Computed values

monoclinic Na2MoO2Se2 (C2/c, No. 15); r2SCAN meta-GGA; calculated direct band gap: 1.773 eV
orthorhombic Zr6RhCu5 (Cmmm, No. 65); r2SCAN meta-GGA; G: 35.0 GPa; Young's modulus: 96.4 GPa; Poisson's coefficient ν: 0.38; calculated density: 7.72 g/cm3; incompressibility K: 131 GPa; universal anisotropy index (5G_V/GR + KV/KR − 6): 0.41
Rh2NiGa3 (P4/mmm), (110) surface, 8.5 Å film; DFT (PBEsol); mean density of states in a window of roughly ±0.2 eV centred on EF: 0.413 states/eV per atom
tetragonal SrAuIn2Ge (I4mm, No. 107); PBEsol + spin-orbit coupling; ρ(300 K): 19.0 μΩ·cm
trigonal In2CrTe4 (P-3m1, No. 164); r2SCAN+rVV10; Cr-projected spin moment magnitude from a calculation with spin-orbit coupling: 3.72 μ_B; spin contribution to the total magnetic moment with SOC: 3.89 μB per formula unit
monoclinic RbTaO3, p-type carriers; r2SCAN + spin-orbit coupling (remark: The holes are so heavy that they may hop rather than move in bands, which the calculation assumes); thermopower at 600 K for a doping level of 1e+18 cm⁻³: 780 μV/K; thermopower at 600 K for a doping level of 1e+19 cm⁻³: 582 μV/K; thermopower at 600 K for a doping level of 1e+20 cm⁻³: 384 μV/K; thermopower at 600 K for a doping level of 1e+21 cm⁻³: 184 μV/K
AgInTe2 (I-42d); r2SCAN+rVV10; energy above the ground-state hull: 0.0 meV/atom; cohesive energy Ec: 3.03 eV per atom; calculated density: 5.93 g/cm3; SOC-corrected formation energy: -0.319 eV per atom; vs experiment: cohesive energy = 2.68 eV per atom (heat of atomization), density = 6.12 g/cm³ (chalcopyrite, X-ray), formation enthalpy = -123 kJ/mol
delafossite CuRhO2; r2SCAN meta-GGA; pressure derivative of the band gap: 7.7 meV/GPa; calculated dE_g/d ln V: -1.33 eV; calculated hydrostatic deformation potential of the lowest direct gap (dE/d ln V): -0.25 eV; incompressibility K: 173 GPa
Ti6NbNi5 (Cmmm); r2SCAN meta-GGA; formation energy from the elements: -0.26 eV per atom
rhombohedral Mn2Rh4GaGe (R-3m, No. 166); r2SCAN meta-GGA; Mn 3d partial density of states at the Fermi level per eV per Mn atom: 0.14; Rh 4d partial density of states at the Fermi level per eV per Rh atom: 0.12; Ga 4s partial density of states at the Fermi level per eV per Ga atom: 0.011; Ga 4p partial density of states at the Fermi level per eV per Ga atom: 0.081; Ge 4s partial density of states at the Fermi level per eV per Ge atom: 0.012; Ge 4p partial density of states at the Fermi level per eV per Ge atom: 0.10
monoclinic MgTi2O2(PO4)2 (P2_1/c, No. 14), chlorine substitutional on oxygen, site 4e at 0.23 0.16 1.0; r2SCAN with HSE06 band edges (remark: further charges may be stable); zero-phonon line energy E_ZPL for capture of a hole by the defect with charge 0: 3.68 eV; lattice relaxation energy for hole capture by the 0 charge state: 0.94 eV; avg. phonon energy (h⁺ capture at q = 0): 94 meV; lower bound to the Huang-Rhys S factor for hole capture at a centre in charge state 0: 10.0; classical hole capture barrier (q = 0): 1.99 eV; free-to-bound emission peak (radiative hole capture, initial q = 0): 2.74 eV
trigonal VWCN (P3m1, No. 156); PET-MAD-S 1.6 (machine-learned potential); elastic modulus C44: 160.9 GPa; ν_VRH: 0.317; polycrystalline longitudinal sound velocity: 6.364 km/s; speed of sound (shear waves, polycrystal): 3.296 km/s; elastic-constant Debye temperature TD: 515.6 K
Pd, +3.6% uniaxial strain along [110]; HSE06 hybrid DFT; calculated Eg: 0.00 eV; vs experiment: unstrained Pd (Fm-3m): band gap = 0 eV (a metal, no gap)
hexagonal perovskite Ba5Nb4O15, on the r2SCAN structure; mTASK; calculated lowest direct bandgap: 3.89 eV; vs experiment: smallest direct gap = 3.9 eV (powder, diffuse reflectance)
TlZnAlF6 (Imma); r2SCAN meta-GGA; calculated Eg: 5.18 eV
La4Al6O15 (C2/c); r2SCAN meta-GGA; optical dielectric constant: 3.40; ε_ion: 12.7; refractive index n: 1.84; birefringence Δn: 0.018; reflectivity below the band gap: 0.088; electronic contribution to the polarizability: 35.9 Å³ per formula unit